DFT results

With r2SCAN, we obtain for chalcostibite CuSbS2 (space group Pnma) (-1.5% (001) biaxial strain) an E_strained − E_unstrained of 3.223 meV/atom and a mean in-plane stress (negative in compression) of -1.673 GPa. With r2SCAN, we obtain for CuAg9 (space group P4/mmm) a shear modulus of 29.9 GPa, an E of 82.0 GPa, a negative ratio of transverse to axial strain of 0.37, a mass per unit volume of 10.3 g/cm³, a B of 107 GPa and an elastic anisotropy (universal index) of 1.3. With r2SCAN, we obtain for Ge3Sb4O12 (space group I-43d) an rms vibrational amplitude of germanium along a single axis at T = 0 K of 0.037 Å, an rms vibrational amplitude of antimony along a single axis at T = 0 K of 0.035 Å and an rms vibrational amplitude of oxygen along a single axis at T = 0 K of 0.063 Å. With r2SCAN, we obtain for α-P3N5 (space group C2/c) a powder SHG coefficient of 0.00 pm/V and a maximum second-order NLO coefficient d for co-polarized fundamental and SH waves of 0.00 pm/V. Calculations on interstitial O in Ga2O3 (space group Pbcn) (in the growth that favours it most) with r2SCAN with HSE06 band edges yield a defect formation energy E^f for a mid-gap Fermi level of 4.24 eV. Calculations on NaYMnBr6 (space group P-31c) with r2SCAN+U+rVV10 shifted to the HSE06 gap yield a photon energy at which the direct absorption coefficient reaches 1 μm⁻¹ of 4.87 eV, a calculated optical absorption onset relative to Eg of 0.10 eV, a photon energy at which the direct absorption coefficient reaches 10 μm⁻¹ of 5.36 eV, a direct absorption coefficient at 589 nm of 0.00 per μm and a theoretical maximum power conversion efficiency of a 0.5 μm thick solar cell from direct absorption of 0.0 %. Calculations on Al3IrLa (space group I4mm) with r2SCAN yield a shear modulus of 39.0 GPa, an E of 103 GPa, a negative ratio of transverse to axial strain of 0.32, a mass per unit volume of 6.76 g/cm³, a B of 95.1 GPa and an elastic anisotropy (universal index) of 0.12. With r2SCAN with HSE06 band edges, we obtain for a P antisite on the B site in Ba3BO3P (space group P6_3/mmc) (in the growth environment that most promotes this defect) (remark: further charges may be stable) a defect formation energy E^f for a mid-gap Fermi level of 0.71 eV. With r2SCAN, we obtain for C15 Pd2Ca a ħΩ_p of 3.8 eV, a vF,rms of 0.41 ×10⁶ m/s, an ω_log of 11 meV, an Allen–Dynes root-mean-square phonon frequency ω2 of 13 meV, a λ⟨ω²⟩ of 40 meV² and a phonon energy ħω where cumulative λ(ω) reaches λ/2 of 10 meV. Calculations on conduction electrons in ZrPbF6 (space group Cmme) with HSE06 + SOC yield a 300 K Seebeck coefficient when doped to 1e+18 carriers per cubic centimeter of -703 μV K⁻¹, a 300 K Seebeck coefficient when doped to 1e+19 carriers per cubic centimeter of -505 μV K⁻¹, a 300 K Seebeck coefficient when doped to 1e+20 carriers per cubic centimeter of -312 μV K⁻¹ and a 300 K Seebeck coefficient when doped to 1e+21 carriers per cubic centimeter of -130 μV K⁻¹. With r2SCAN with HSE06 band edges, we obtain for Cr on Ge's site in Ag2CdGeS4 (space group Pmn21) (in the growth that favours it most) a formation energy E_f of the defect with charge +2 for a Fermi level at the top of the valence band of 0.98 eV, a formation energy E_f of the defect with charge +1 for a Fermi level at the top of the valence band of 0.66 eV, a formation energy E_f of the defect with charge 0 for a Fermi level at the top of the valence band of 1.03 eV, a formation energy E_f of the defect with charge -1 for a Fermi level at the top of the valence band of 2.51 eV and a formation energy E_f of the defect with charge -2 for a Fermi level at the top of the valence band of 4.87 eV. With r2SCAN, we obtain for a Co2Fe2Ge(01-18) slab (space group R-3m) a surface formation energy of 2.19 J/m^2. Calculations on In3Pd6Mn (space group P2_1/m) with r2SCAN yield an In 5p PDOS per atom integrated over occupied states of 2.1 and an occupied In 5p band center relative to the Fermi level of -3.80 eV. With r2SCAN shifted to the HSE06 gap, we obtain for RbH3Te (space group Pnnm) a static refractive index n(0) of 2.02, an optical dielectric constant of 4.09, a RI at 589 nm of 2.24, a long-wavelength birefringence of 0.454, a birefringence value (Δn) at λ = 589 nm of 0.874 and a photon energy at which the direct absorption coefficient reaches 1 μm⁻¹ of 1.59 eV. With r2SCAN, we obtain for Al2CaS4 (space group Cccm) (300 K) a frequency below which phonons contribute 50% of κL in 100 nm grains of 115 cm⁻¹ and a frequency below which phonons contribute 90% of κL in 100 nm grains of 341 cm⁻¹. When MnF3 (C2/c) is measured, the volume is 12.55 Å³/atom (diffraction). With r2SCAN+U, we obtain for MnF3 (space group C2/c) a cell volume per atom of 12.7 Å³ per atom. With r2SCAN+rVV10, we obtain for Pa-3 ZnSe2(100)/Pm-3m PbTiO3(100) a separation work of 0.454 J/m^2, a shortest nearest-neighbor distance across the interface of 2.81 Å and an interface dipole of -0.253 eV. Calculations on ZnGa2Sn (space group Cmcm) with r2SCAN yield an interband part of Im ε(ω) at a photon energy of 0.5 eV of 180, an interband part of Im ε(ω) at a photon energy of 0.75 eV of 131, an interband part of Im ε(ω) at a photon energy of 1 eV of 117, an interband part of Im ε(ω) at a photon energy of 1.25 eV of 88, an interband part of Im ε(ω) at a photon energy of 1.5 eV of 70 and an interband part of Im ε(ω) at a photon energy of 2 eV of 36. Calculations on P on Te's site in Al2GeTe (space group I-42d) with a hydrogen-like model (on r2SCAN's band mass) (remark: a hydrogen-like estimate) yield an EA − EV of 0.04 eV and a depth of the defect's deepest level from the nearer band edge of 0.04 eV. Calculations on ordered NiS0.5Se0.5 (space group P-4m2) with WC yield a cell volume per atom of 16.9 Å³ per atom. Calculations on K3Bi3NpSe8 (space group R-3m) with r2SCAN+rVV10 yield a hole effective mass in the ab plane of 1.0 m_0. With r2SCAN, we obtain for Ga2AgPt3 (space group P4/mmm) an electric field gradient Vzz at Ag of -1.63 ×10²¹ V/m², an asymmetry parameter of the electric field gradient at Ag of 0.00, an electric field gradient Vzz at Ga of -3.19 ×10²¹ V/m², an asymmetry parameter of the electric field gradient at Ga of 0.00, a magnitude of the Ga quadrupole coupling constant of 13.2 MHz and a frequency of the uppermost Ga NQR line of 6.60 MHz. Calculations on NaZnGe (space group P4/nmm) with r2SCAN yield a ΔHf of -0.13 eV per atom. With HSE06 + SOC, we obtain for conduction electrons in Zr2Ba3O7 (space group I4/mmm) a 900 K Seebeck coefficient when doped to 1e+18 carriers per cubic centimeter of -606 μV K⁻¹, a 900 K Seebeck coefficient when doped to 1e+19 carriers per cubic centimeter of -409 μV K⁻¹, a 900 K Seebeck coefficient when doped to 1e+20 carriers per cubic centimeter of -218 μV K⁻¹ and a 900 K Seebeck coefficient when doped to 1e+21 carriers per cubic centimeter of -93 μV K⁻¹. With r2SCAN+rVV10, we obtain for Bi2YCs3S6 (space group C2/m) an average Bader volume per Cs atom of 35.6 Å3, an average Bader volume per Y atom of 14.9 Å3, an average Bader volume per Bi atom of 22.4 Å3 and an average Bader volume per S atom of 31.6 Å3. Calculations on V2IrPd (space group P4/mmm) with r2SCAN yield a volume dependence of the magnetic moment, ∂ln m/∂ln V of 5.89 and a B of 210 GPa. Calculations on Sr3CaCoO6 (space group R-3c) with HSE06 yield an optical dielectric constant of 4.34, a refractive index (RI) of 2.08, a birefringence of 0.053, a sub-gap reflectivity R of 0.124 and an electronic dipole polarizability of 18.9 Å³ per formula unit. Calculations on AlYF6 (space group Fm-3m) with SCAN yield a calculated band-gap energy of 8.09 eV. With r2SCAN+rVV10, we obtain for Rb3DySc2Te6 (space group C2/m) an average net Bader charge per Rb atom of 0.77 e, an average net Bader charge per Dy atom of 1.79 e, an average net Bader charge per Sc atom of 1.73 e and an average net Bader charge per Te atom of -1.26 e. Experimentally, TiO2 (phase not stated) has a Young's modulus of 280 GPa (typical, dense ceramic). Experimentally, TiO2 (rutile, P42/mnm) has a shear modulus of 113.1 GPa, a Poisson's ratio of 0.29 (isotropic polycrystalline average) and a density of 4.17 g/cm³. Experimentally, TiO2 (tetragonal) has a bulk modulus of 210.2 GPa (single crystal, 293 K, Reuss value from single-crystal elastic constants). Calculations on TiO2 (space group P3_121) with r2SCAN yield a shear modulus of 10.6 GPa, an E of 21.4 GPa, a negative ratio of transverse to axial strain of 0.01, a mass per unit volume of 2.46 g/cm³, a B of 7.3 GPa and an elastic anisotropy (universal index) of 3.4. Calculations on Fm-3m NaCl(100) on P-3m1 Ba3MgNb2O9(01-11) with r2SCAN+rVV10 yield a separation work of 1.07 J/m^2, a shortest nearest-neighbor distance across the interface of 2.47 Å and an interface dipole of 0.256 eV. Calculations on Sc3MgN (space group P21/m) with r2SCAN yield an average net Bader charge per Sc atom of 0.87 e, an average net Bader charge per Mg atom of -0.39 e and an average net Bader charge per N atom of -2.06 e.